DFT results

At the rev-vdW-DF2 level, Cd2HgMgS4 (space group R3m, #160) shows a calculated band gap Eg of 0.7 eV.

At the sX-LDA level, dehydroxylated pyrophyllite (Al2Si4O11) shows a calculated band gap Eg of 5.8 eV.

According to evGW0@r2SCAN, MgCdHg2Se4 (space group I-42m, #121) (+0.8% uniaxial strain parallel to [100]) has a calculated band gap Eg of 1.0 eV.

At the HSEsol level, PtSb2Se5 (space group R-3m, #166) shows a calculated band gap Eg of 0.2 eV.

At the HSE06 level, Eu2Ni2Si (space group Immm, #71) shows a calculated band gap Eg of 0.0 eV.

At the SCAN+rVV10 level, Pb3Bi2Te6 (space group R-3m, #166) shows a calculated band gap Eg of 0.6 eV.

According to HSE06, TiMoSeTe3 (space group C2/m, #12) has a calculated band gap Eg of 0.0 eV.

At the HSE06 level, BaNiZr2N4 (space group Cmcm) shows a calculated band gap Eg of 0.0 eV.

At the HSE06 level, TiTaNbIr (space group F-43m, #216) (-1.5% equibiaxial strain in (001), other strain components zero) shows a calculated band gap Eg of 0.0 eV.

According to DD-RSH-CAM, Be5O2N2 (space group P6_3/mmc, #194) has a calculated band gap Eg of 7.6 eV.

According to HISS, ScNb3C2P2 (space group P3m1, #156) (+0.5% uniaxial strain parallel to [1-100]) has a calculated band gap Eg of 0.0 eV.

At the HSE06 level, Cu3MgNi4O12 (space group Im-3, #204) shows a calculated band gap Eg of 0.0 eV.

According to HSE06, CaMgO2 (space group Pmmn, #59) ((001)-plane biaxial strain: +1.6%) has a calculated band gap Eg of 5.7 eV.

In the lab, SrTiN2 (P4/nmm) shows a band gap of 1.63 eV (polycrystal, optical absorption edge). At the HSE06 level, SrTiN2 (space group P4/nmm, #129) shows a calculated band gap Eg of 2.0 eV.

According to GW (G0W0@r2SCAN), HgCdTe2 (space group Pmn21) has a calculated band gap Eg of 0.7 eV.

When unstrained YN (Fm-3m) is measured, the band gap is 1.5 eV. According to revM06, rocksalt YN (space group Fm-3m, #225) ((110)-plane biaxial strain: -0.8%) has a calculated band gap Eg of 2.7 eV.

At the G0W0@HSE06 level, Bi3(TeO6)(BO3) (space group P63) (on the r2SCAN structure) shows a calculated band gap Eg of 4.8 eV.

Measurements on Ni2CoS4 (spinel, Fd-3m) find a band gap of 0 eV (metallic, no gap). At the HSE06 level, Ni2CoS4 (space group Imma, #74) shows a calculated band gap Eg of 0.0 eV.

At the HSE06 level, BiNb3Te3 (space group P6_3/m, #176) shows a calculated band gap Eg of 0.0 eV.

At the HSE06 level, PbDyAgCl6 (space group P-31c, #163) (remark: 4f levels left out) shows a calculated band gap Eg of 4.4 eV.

At the r²SCAN level, BaCu2CrS4 (space group I222, #23) shows a calculated band gap Eg of 0.7 eV.

At the HSE06 level, CrTiWN3 (space group P3m1, #156) shows a calculated band gap Eg of 0.0 eV.

At the G0W0 with spin-orbit coupling level, K3TeF7 (space group P4/mbm, #127) shows a calculated band gap Eg of 6.8 eV.

At the B3LYP level, Na2AgCoCl6 (space group P-3m1, #164) shows a calculated band gap Eg of 2.9 eV.